When P on Si's site in Sm3Si6N11 (space group P4bm) is calculated with the study of a defect in HSE06 (with r²SCAN's lattice and size correction) (remark: 4f levels left out), the EA − E_VBM of the defect (HSE06) is 3.47 eV, the HSE06 depth of the defect's deepest level from the nearer band edge is 0.77 eV and the dopant donor level below the CBM (HSE06) is 0.77 eV.

When silver hopping between interstitial positions in AgVP2Se6 (space group P1) (ion charge: 1, path: the easiest) is calculated with HSE06 on a learned potential's paths, the migration energy ΔEm is 0.43 eV.

When AgNiFeF6 (space group P-31c) (300 K) is calculated with r²SCAN+U, the median group speed of heat-carrying modes in the direction of best heat conduction is 1.5 km s⁻¹ and the median relaxation time of heat-carrying phonons along the highest-κ direction is 3.8 ps.

When Sn3Bi6SbAs2 (space group C2/m) is calculated with r²SCAN, the mean atomic volume is 30.0 Å³ per atom.

When SrTaIr (space group P4/nmm) is calculated with PBEsol, the second-order elastic constant C33 is 52.37 GPa, the second-order elastic constant C44 is 27.85 GPa, the Poisson's ratio (Voigt–Reuss–Hill average) is 0.283, the longitudinal wave speed cL in a polycrystal is 3.255 km s⁻¹, the shear sound speed (polycrystalline) is 1.792 km s⁻¹ and the θD from the mean sound velocity is 203.5 K.

We ran r²SCAN on Hg5SSeTe3 (space group R3m) (-2% uniaxial strain along [0001]) and found that its average transverse strain is 0.634 %.

When C14H34N4O4 (space group P-1) is calculated with r²SCAN+rVV10, the C44 is 12.8 GPa, the C55 is 5.7 GPa, the C66 is 8.4 GPa, the C14 is 8.0 GPa, the C15 is 3.4 GPa and the C16 is 5.9 GPa.

When the (104) RbTl2Sn2 surface (space group I4/mmm) is calculated with r²SCAN+rVV10, the surface energy is 0.54 J/m².

When diarsenic pentasulfide (space group C2/c) is calculated with r²SCAN+rVV10, the average As Bader charge is 0.89 e and the average S Bader charge is -0.36 e.

We ran r²SCAN on Be2Si2N3Sb (space group C2) (remark: doubtful) and found that its effective mass of electrons is 0.69 m0.

We ran r²SCAN on Zr2Pd9Ga (space group P4/mmm) (remark: metallic, and in good metals electrons carry most of the heat) and found that its B/G is 2.32, its longitudinal wave speed cL is 5.15 km s⁻¹, its speed of sound (transverse waves) is 2.70 km s⁻¹, its Debye velocity is 3.02 km s⁻¹, its θ_Debye is 360 K and its minimum phonon thermal conductivity is 0.94 W/mK.

When La2NiP2 (space group I4/mmm) is calculated with r²SCAN, the unit cell dimension a is 4.221 Å, the cell length c is 13.96 Å, the theoretical density is 5.322 g/cm^3, the ⟨dNN⟩ is 2.421 Å, the distance from lanthanum to the closest atom in its first coordination shell is 2.860 Å and the longest La bond length in the first coordination shell is 2.988 Å.

When Na2Ca2Ta3O10 (space group I4/mmm) is calculated with r²SCAN, the mean atomic volume is 13.0 Å³ per atom. Experiment gives it a volume of 12.73 Å³/atom (diffraction).

When beta-salt of tartar (space group C2/c) is calculated with HSE06, the computed minimum direct band gap is 5.79 eV and the computed electronic band gap Eg with SOC included is 5.79 eV.

When YHg2 (space group P6/mmm) is calculated with r²SCAN, the site-projected magnetic moment of Y is 0.14 Bohr magnetons.

When ScMg2Pt (space group Cmcm) is calculated with r²SCAN, the ε2 at 3 eV excluding the intraband (Drude) term is 8.4 and the ε2 at 5 eV excluding the intraband (Drude) term is 8.1.

We ran r²SCAN+D3(BJ) on InSnS3 (space group P-31m) and found that its softest optical mode frequency at q = 0 (negative if unstable) is 56.05 cm-1.

We ran r²SCAN on TiPtAl (space group P63/mmc) and found that its compression modulus is 169 GPa.

We ran r²SCAN+rVV10 on ordered Ga0.5Al0.5Te (space group P-6m2) (600 K) and found that its third- to second-order force ratio F3/F2 in percent at classical thermal displacements is 25, its four-phonon share of heat-carrying phonon scattering in per cent is 21 and its percentage of lattice thermal conductivity from wave-like tunnelling is 1.

When Sr2PtAgIn4 (space group Amm2) is calculated with r²SCAN, the n(Pt 5d) per atom summed over filled states is 9.2, the barycentre of the filled part of the Pt 5d band referenced to the Fermi energy is -3.13 eV, the n(Ag 4d) per atom summed over filled states is 9.8, the barycentre of the filled part of the Ag 4d band referenced to the Fermi energy is -5.39 eV, the n(In 5s) per atom summed over filled states is 1.3 and the barycentre of the filled part of the In 5s band referenced to the Fermi energy is -5.52 eV.

When Rb2Hg2ThI6 (space group C2/m) is calculated with r²SCAN+rVV10, the formation energy relative to the convex hull is 115 meV per atom, the E_coh per atom is 2.84 eV per atom, the theoretical density is 5.11 g/cm^3 and the formation enthalpy with spin-orbit coupling is -1.156 eV per atom.

We ran HSE06 on Zr2AuCu (space group P4/mmm) and found that its computed E_gap is 0.00 eV.

We ran r²SCAN+rVV10 on MgC20N2F28 (space group P-1) and found that its average Mg Bader charge is 1.77 e, its average C Bader charge is 0.98 e, its average N Bader charge is -1.34 e and its average F Bader charge is -0.67 e.

When FeIr2 (space group C2/m) is calculated with r²SCAN, the C46 is 11.8 GPa.